Computed values

spinel nickel orthogermanate, biaxial ε∥ = -2%, (001) plane by DFT-PBEsol -> magnetic moment per atom 0.6 μ_B/atom
geikielite (magnesium titanium trioxide) by DFT-HSE06 -> mean atomic volume 10 Å³/atom; vs measured: volume 10.26 Å³/atom (diffraction)
spinel FeO4V2 by r2SCAN+rVV10 -> spin magnetic moment of Fe 3.50 μ_B, spin magnetic moment of V 1.62 μ_B; vs measured: ordered moment 0.85 μB (spinel, for V)
tetragonal Fe5Ni (space group P4/mmm) by DFT-r2SCAN -> mean atomic volume 12 Å³/atom
ZnSnAs2 (space group P-4m2), holes by r2SCAN with spin–orbit coupling (remark: The undoped crystal's own electrons and holes change the coefficient by 10 μV/K or more up to 10¹⁸ per cm³ at 300 K, up to 10¹⁹ at 600 K and up to 10²⁰ at 900 K, and the second set's often at heavier doping and lower temperature too. Those values, of which some even have their sign reversed, hang on the gap, and on giving electrons and holes the same relaxation time. r2SCAN usually makes a gap too narrow. HSE06 gives these bands a gap of 0.42 eV) -> Seebeck coefficient (1e+18 cm⁻³ doping, 300 K) 280 uV/K, Seebeck coefficient (1e+19 cm⁻³ doping, 300 K) 213 uV/K, Seebeck coefficient (1e+20 cm⁻³ doping, 300 K) 98 uV/K, Seebeck coefficient (1e+21 cm⁻³ doping, 300 K) 38 uV/K
Ti6MnSn2 (space group P-62m) by DFT-r2SCAN -> computed Eg 0.0 eV
In2AgSbTe2 (space group Cmc2_1, orthorhombic), substitutional Dy on the Ag site, in the growth regime where the defect forms most readily by r2SCAN+rVV10 with HSE06 band edges (remark: further charges may be stable) -> E_form at the VBM (q = +2) 1.40 eV, E_form at the VBM (q = +1) 1.84 eV, E_form at the VBM (q = 0) 2.12 eV
trigonal O8Sr3Ti2V (space group P-3m1) by r2SCAN+U -> Curie–Weiss θ -44 K
monoclinic O8P2SrTh (space group C2) by DFT-r2SCAN -> unsigned quadrupole coupling constant (QCC) of Th 3511 MHz, highest ν_NQR(Th) 1052 MHz, phosphorus electric field gradient (Vzz) -2.88 ×10²¹ V/m², ηQ(P) 0.89
orthorhombic NO5Sc6 (space group Pmmm) by linear response in r2SCAN -> electron-phonon coupling strength 0.88
hexagonal F6Rb2Th (space group P-62m) by DFT-HSE06 -> computed Eg 8.7 eV
tetragonal TiZn3Zr4 (space group P4/mmm) by DFT-PBEsol -> formation energy -0.2 eV per atom
cubic C3N4Ti8 (space group P4_332) by r2SCAN+rVV10 -> crystallographic density Dx 5.06 g cm⁻³, cohesive energy per atom 7.03 eV per atom, density of states at the Fermi energy 0.316 per eV per atom
SrCaTiNbO6 (space group F-43m), (311) surface by DFT-r2SCAN -> surface energy σ 1.4 J m⁻²
HfZrO4 (space group Pc), La on Hf's site next to Mg on Hf's site, an ordered alloy by PBE0 (remark: the host may rearrange around La_Hf–Mg_Hf(+2); the host may rearrange around La_Hf–Mg_Hf(+1)) -> ε(2+/+) − Ev 0.78 eV
4H-SiC–amorphous Ti0.9Hf0.1O2 interface by r2SCAN with hybrid band edges (remark: a learned potential made the glass; this method failed a lab check: barrier for electrons) -> conduction band offset Ec(Ti0.9Hf0.1O2) − Ec(4H-SiC) -0.399 eV
CrIrGa2 (space group Fm-3m) by DFT-r2SCAN -> real part of the dielectric constant at a wavelength of 633 nm 4.1, Im(ε) at 633 nm 16
rhombohedral AgBr6Mo (space group R-3) by DFT-r2SCAN -> energy width of the spin-wave spectrum 257 meV
Rb2NaZn2H5C4O14 (space group P21/c) by r2SCAN+rVV10 -> electron density-of-states effective mass 0.65 m0, effective conduction band density of states (300 K) 1.3e+19 per cm³, energy offset of the second conduction band from the first 0.56 eV, mh* 13 m0, hole density-of-states effective mass 12 m0, VB effective density of states at 300 K 1.1e+21 per cm³
tetragonal AsO8VY2 (space group I-4m2) by DFT-r2SCAN -> vibrational free energy F_vib at T = 50 K 73 meV/atom, vibrational free energy F_vib at T = 100 K 72 meV/atom, vibrational free energy F_vib at T = 200 K 63 meV/atom, vibrational free energy F_vib at T = 298 K 47 meV/atom, vibrational free energy F_vib at T = 600 K -37 meV/atom, vibrational free energy F_vib at T = 1000 K -202 meV/atom
monoclinic B6Ba3F2O11(10-1) surface (space group P2_1), outermost layer 3 O, subsurface O, from the bulk band edges by DFT-r2SCAN -> surface electron affinity 0.8 eV
orthorhombic Al5CuLaPt (space group Imm2) by DFT-r2SCAN -> real part of the dielectric constant at a wavelength of 633 nm 3.3, Im(ε) at 633 nm 29
Au5Zn4Al (space group P4/mmm) by DFT-r2SCAN -> bulk modulus 137 GPa
AlInAs2 (001) [P-4m2] [zincblende (100)]/LaSF (001) [P4/nmm] stack by r2SCAN+rVV10 -> work of separation W_sep 0.93 J m⁻², shortest distance across the interface 2.80 Å, interface dipole barrier -0.04 eV
monoclinic Al2GaN3 (space group Cm), N_{Al} defect, 2a site (0.67, 0, 0.33), most favorable growth conditions for the defect by r2SCAN with HSE06 band edges (remark: further charges may be stable) -> formation energy with the Fermi level at midgap 9.17 eV
SrCuMn2Se4 (space group Cmcm) by DFT-r2SCAN -> local magnetic moment on Cu -0.07 μ_B, local magnetic moment on Mn 4.31 μ_B
triclinic CoO3V (space group P-1) by r2SCAN+U shifted to the HSE06 gap -> principal index of refraction at λ = 589 nm with vibration direction 30° from c 2.38, refractive index at 589 nm for light polarized at 32° to b 2.41, refractive index at 589 nm in a direction 27° from the a axis 2.71
monoclinic InNb2Ta2 (space group C2/m) by DFT-r2SCAN -> unsigned quadrupole coupling constant (QCC) of Nb 42.9 MHz, highest ν_NQR(Nb) 7.10 MHz, indium electric field gradient (Vzz) 10.6 ×10²¹ V/m², ηQ(In) 0.56, unsigned quadrupole coupling constant (QCC) of In 197 MHz, highest ν_NQR(In) 32.0 MHz
monoclinic tetraboron carbide (B4C) (space group Cm), holes by HSE06 with spin–orbit coupling -> Seebeck coefficient (1e+18 cm⁻³ doping, 900 K) 603 uV/K, Seebeck coefficient (1e+19 cm⁻³ doping, 900 K) 406 uV/K, Seebeck coefficient (1e+20 cm⁻³ doping, 900 K) 226 uV/K, Seebeck coefficient (1e+21 cm⁻³ doping, 900 K) 132 uV/K
orthorhombic CuHf3Ni2 (space group Cmmm) by DFT-r2SCAN -> formation energy -0.3 eV per atom
AgZnF4 (space group P21/c) by DFT-r2SCAN -> bulk modulus 86 GPa
CaPdRuSiGe (space group C2221) by DFT-PBEsol -> bulk modulus 121 GPa